Computed values

1. Mg6GaAl (P4/mmm): optB88-vdW (remark: doubtful: the k-mesh, or the interpolation on it, may be too coarse) mean density of states in a window of roughly ±0.2 eV centred on EF 0.397 states/eV per atom
2. Hf2TiN (Immm): TM mean density of states in a window of roughly ±0.2 eV centred on EF 0.551 states/eV per atom, ⟨vF⟩ 3.486 10⁵ m/s
3. LaY2RhPd2Al3 (Amm2), -1.5% uniaxial strain parallel to [001]: DFT-PBEsol mean density of states in a window of roughly ±0.2 eV centred on EF 0.663 states/eV per atom
4. Pt2VS6 (C2/m), lattice parameters set to Pt2TaS6 values: r2SCAN-L mean density of states in a window of roughly ±0.2 eV centred on EF 0.475 states/eV per atom, electron spin polarization in an energy window around EF 89.76 %, maximum local spin moment 1.190 μ_B
5. Sb3Al2P3As2 (R3m): TASK mean density of states in a window of roughly ±0.2 eV centred on EF 0.279 states/eV per atom
6. L12-ordered CrPt3: WC mean density of states in a window of roughly ±0.2 eV centred on EF 1.278 states/eV per atom, ⟨vF⟩ 2.916 10⁵ m/s, electron spin polarization in an energy window around EF 56.55 %, maximum local spin moment 2.766 μ_B; vs measured: ordered moment = 2.88 μB (for Cr, polarized neutron diffraction)
7. YNiAuZn (R3m), on the lattice of YNiCuZn: DFT-r2SCAN mean density of states in a window of roughly ±0.2 eV centred on EF 0.512 states/eV per atom, ⟨vF⟩ 5.591 10⁵ m/s
8. Ni2AuAgSb4 (P2/m): BEEF-vdW mean density of states in a window of roughly ±0.2 eV centred on EF 0.387 states/eV per atom